Computed values

Ag6 Al1 Mg1 (P4/mmm, No. 123)
functional: PET-MAD-S 1.6 (machine-learned potential)
lowest zone-center optical phonon frequency (negative if imaginary): 41.23 cm⁻¹

Al1 Au6 Zn5 (C2/m, No. 12)
functional: DFT (r2SCAN)
bulk resistivity times mean free path along the axis where the product is largest: 10.8 ×10⁻¹⁶ Ω m²

Nb1 O4 Tl3 (Imm2, No. 44)
functional: DFT-PBEsol
remark: without LO-TO splitting
highest phonon wavenumber at q = 0 (without LO–TO splitting): 814 cm⁻¹

As1 H1 Zr1 (P-6m2, No. 187)
functional: hybrid DFT (HSE06)
theoretical E_gap: 0.1 eV

Fe1 Ni2 Te3 (P21/m, No. 11)
functional: r2SCAN+rVV10
shear modulus: 19.3 GPa
tensile modulus: 49.6 GPa
negative ratio of transverse to axial strain: 0.28
crystal density: 7.26 g/cm3
bulk modulus B: 35.2 GPa
universal anisotropic index: 1.0

Ca1 F1 H2 Rb1 (P4/mmm, No. 123)
functional: DFT (r2SCAN)
shortest Ca–F distance: 2.23 Å
shortest Ca–H distance: 2.25 Å
shortest Rb–H distance: 3.17 Å

C8H5BrCl3N3 (P21/m, No. 11)
functional: r2SCAN+rVV10
theoretical E_gap: 2.4 eV

O4 Te3 Y4 (Amm2, No. 38)
functional: DFT (r2SCAN)
theoretical E_gap: 0.8 eV

S1 Sn3 Te4 Y8 (R-3m, No. 166)
functional: r2SCAN+rVV10
σ_abs/V for a small spherical nanoparticle in water at λ = 400–700 nm: 16 μm²/μm³
σ_abs/V for a small spherical nanoparticle in water at λ = 700–1350 nm: 7.4 μm²/μm³

S1 Sb2 Y3 (Immm, No. 71)
functional: r2SCAN+rVV10
shortest Y–S distance: 2.87 Å
shortest Y–Sb distance: 3.01 Å

MAX-phase Cr2GaN, double counting: following, bands: pbesol, kelvin: 600
functional: PBEsol+DMFT at 600 K
spectral weight on magnetic ions normalised to the total at the poorer edge of the DMFT energy gap, assigned 0 if there is no gap or a broad band sets it: 0.00 %

δ-HfN, under biaxial strain of -1% in the (111) plane
functional: DFT-PBEsol
density of states N(E) averaged over approximately E_F ± 0.2 eV: 0.295 states/eV per atom
avg. Fermi velocity v_F: 11.02 10⁵ m/s
unscreened plasma energy averaged over polarisation directions: 9.308 eV
ħω_p,ab: 9.296 eV
ħω_p,c: 9.333 eV
direction-averaged ρλ: 6.533 10⁻¹⁶ Ω m²
experiment: HfN (Fm-3m): plasma energy = 8.09 eV (film, 295 K, Drude-Lorentz fit to published optical spectra), plasma energy = 7.3 eV (film, 295 K, Drude-Lorentz fit to published optical spectra), plasma energy = 8.01 eV (film, 295 K, Drude-Lorentz fit to published optical spectra)

Lu1 Ni2 (Fd-3m, No. 227), at the lattice parameters of ScNi2
functional: LAK
density of states N(E) averaged over approximately E_F ± 0.2 eV: 0.539 states/eV per atom
maximum local spin moment: 0.001 μ_B

Am1 I2 S2 (P-1, No. 2)
functional: r2SCAN+rVV10
ΔH_f: -1.0 eV/atom

As2 Cu1 Yb1 (P4/nmm, No. 129)
functional: DFT (r2SCAN)
density of states at the Fermi level with spin-orbit coupling: 1.12 per eV per atom

Ag1 Cl5 Cs2 Mn1 (Cmc21, No. 36)
functional: r2SCAN+U+rVV10
E_hull: 64 meV atom⁻¹
crystal density: 3.73 g/cm3

Cd32 F1 S32 (P-43m, No. 215), spin polarization neglected
functional: DFT (r2SCAN)
ΔH_f: -0.7 eV/atom

Ag6Mo10O33 (P-1), Ag vacancy, site 2i at 0.35 0.01 0.25, in equilibrium with the phases into which the crystal would decompose
functional: r2SCAN with HSE06 band edges
remark: further charges may be stable
formation energy E_f of the defect with charge -1 for a Fermi level at the top of the valence band: 2.23 eV

RuPd8 (I4/mmm)
functional: DFT (r2SCAN)
average volume per atom: 15 Å³ per atom

VTc(110) [Pm-3m]/WSe2(0001) [P63/mmc] interface
functional: r2SCAN+rVV10
remark: this method failed a lab check: work of separation
interfacial work of separation: 1.28 J m-2

F2 Fe2 Li3 O8 P2 (P-1, No. 2)
functional: r2SCAN+U
antiferromagnetic ordering temperature: 25 K
T_ord (mean field): 40 K
Weiss constant θ: -48 K
magnon bandwidth: 5.6 meV
fastest spin-wave speed: 3.1 km s⁻¹
lowest spin-wave speed c_min: 0.61 km s⁻¹

Cu1 Mg4 O5 (I4/mmm, No. 139)
functional: hybrid DFT (HSE06)
theoretical E_gap: 0.8 eV

Cl3 I2 Np1 (Imm2, No. 44)
functional: hybrid DFT (HSE06)
theoretical minimum direct energy gap: 0.62 eV

Ba1 Ir3 Si7 (R-3c, No. 167)
functional: DFT (r2SCAN)
DOS at E_F: 0.28 per eV per atom

(011)-oriented B1 N1 Ti2 surface (Pmma, No. 51)
functional: DFT (r2SCAN)
work function: 3.5 eV

Zr2CS MAX phase
functional: DFT-PBEsol
average volume per atom: 15 Å³ per atom
experiment: volume = 15.12 Å³/atom (diffraction)

Ac2 H4 Te1 (R-3m, No. 166)
functional: DFT (r2SCAN)
m*_DOS (electrons): 3.7 mₑ
N_C (300 K): 1.8e+20 cm^-3
gap to the next-higher conduction band: 1.03 eV
hole effective mass m_p*: 1.1 mₑ
hole DOS mass m_dh: 2.7 mₑ
valence-band effective DOS at 300 K: 1.1e+20 cm^-3

Li9 N1 S3 (Pm-3m, No. 221), Co_Li center (8-fold site), 1 out of 36
functional: DFT (r2SCAN)
total spin moment m_s of the cell: 2 μ_B
maximum local spin moment: 1.747 μ_B

Bi16Te3 (R-3m)
functional: r2SCAN+rVV10
bulk modulus K: 36 GPa

Br1 F1 Ga2 La5 Ni3 Si3 (R3m, No. 160)
functional: DFT (r2SCAN)
remark: the magnetic order is undecided
maximum local magnetic moment: 0.10 μ_B
μ_0M: 0.00 T
absolute spin polarisation at the Fermi level: 4 %
E(lowest non-FM order) − E(FM): 1 meV per magnetic atom

Ag1 Cu3 La2 Sn4 (P-4m2, No. 115)
functional: DFT (r2SCAN)
principal component of the electric field gradient at the lanthanum site: 4.10 ×10²¹ V/m²
η_Q(La): 0.05
magnitude of the La quadrupole coupling constant: 20.4 MHz
highest-frequency La NQR line: 4.38 MHz
principal component of the electric field gradient at the silver site: -2.44 ×10²¹ V/m²
η_Q(Ag): 0.00

Nb6 Pd1 Sn1 (Cmmm, No. 65)
functional: DFT (r2SCAN)
shear modulus: 59.7 GPa
tensile modulus: 161 GPa
negative ratio of transverse to axial strain: 0.35
crystal density: 9.08 g/cm3
bulk modulus B: 179 GPa
universal anisotropic index: 0.56